Simulation summary

Compound, Symmetry, Case, Theory, Result, expt.
NiSi, P213, on the lattice of NiGe, HSEsol, lowest zone-centre optic mode frequency (negative when imaginary) 82.04 cm^-1, -
Al2 Co3 Ge2, #71, "+1% (100) biaxial strain, out-of-plane dimension fixed", CHGNet 0.3.0 (machine-learned potential), lowest zone-centre optic mode frequency (negative when imaginary) 47.48 cm^-1, -
Br6 Pd1 Se2, #2, under 3 GPa, r2SCAN+D3(BJ), lowest zone-centre optic mode frequency (negative when imaginary) 48.60 cm^-1, -
stannite Cu2HgSiTe4, I-42m, +0.8% uniaxial strain along [100], PBEsol, lowest zone-centre optic mode frequency (negative when imaginary) 35.69 cm^-1, -
Ba1 Mo2 O8 Sr1, #6, -1.6% isotropic strain within the (100) plane, PET-OMAD-S (machine-learned potential), lowest zone-centre optic mode frequency (negative when imaginary) 41.58 cm^-1, -
Ni1 Ta2, #139, -, PBEsol, lowest zone-centre optic mode frequency (negative when imaginary) 101.5 cm^-1, -
Hf1 O8 Sr1 V2, #12, -, r2SCAN, lowest zone-centre optic mode frequency (negative when imaginary) 34.45 cm^-1; average ε∞ 3.602; long-wavelength index of refraction (isotropic average) 1.898, -
LaRhP, P-6m2, -, PBEsol, "lowest zone-centre optic mode frequency (negative when imaginary) 98.32 cm^-1; ρab (phonon-limited, 300 K) 50.93 micro-ohm cm; phonon-limited electrical resistivity ρc at 300 K 407.6 micro-ohm cm; λ 1.231; electronic mean free path at T = 300 K 2.172 nm", "LaRhP (I41md): electron–phonon coupling constant 0.52 (by McMillan's formula, review quoting the group's 2014 measurements)"